Computed values

Compound	Space group	System	Theory	Volume [Å³/atom]	experiment
rhombohedral CaCN2	R-3m	+3% uniaxial strain parallel to [0001]	PBEsol	14.3	unstrained CaCN2 (R-3m): volume = 14.54 Å³/atom (diffraction)
AlB2-type UB2	-	spin polarization neglected	r2SCAN	11.0	UB2 (P6/mmm): volume = 11.28 Å³/atom (diffraction)
tetragonal Ta12Re4PdSe2	I4/mmm	-	r2SCAN	17.5	-
tetragonal KLiSe	P4/nmm	+1.5% isotropic strain within the (110) plane	PET-MAD-S 1.6 (machine-learned potential)	25.0	unstrained KLiSe (P4/nmm): volume = 24.62 Å³/atom (diffraction)
hexagonal Tm2PdGe3	P6/mmm	-	r2SCAN	19.9	-
tetragonal Ti4C3N	I4/mmm	-	r2SCAN	9.9	-
monoclinic KLi5S3	C2/m	-	PBE	19.3	-
cubic Li2CuSn	F-43m	-	PET-OMAD-S (machine-learned potential)	15.0	volume = 15.49 Å³/atom (diffraction)
hexagonal YZnSn	P6_3/mmc	-	PET-OMAD-S (machine-learned potential)	21.8	-
triclinic Al3BS6	P1	-	r2SCAN	20.1	-
orthorhombic CsAcMgTe3	Cmcm	-	r2SCAN	43.3	-
4H diamond (C)	P63/mmc	-	PET-OMAD-S (machine-learned potential)	5.6	C (Fd-3m): volume = 5.67 Å³/atom (303 K, diffraction)
cubic Ag3TaS4	P-43n	-	r2SCAN	22.3	-
Sr11Bi3N3Te2	P4mm	-	r2SCAN	31.2	-
orthorhombic BaVN2Br	C222_1	-	r2SCAN+rVV10	19.7	-
B2 TiRu	Pm-3m	-	PBEsol	14.1	volume = 14.42 Å³/atom (diffraction)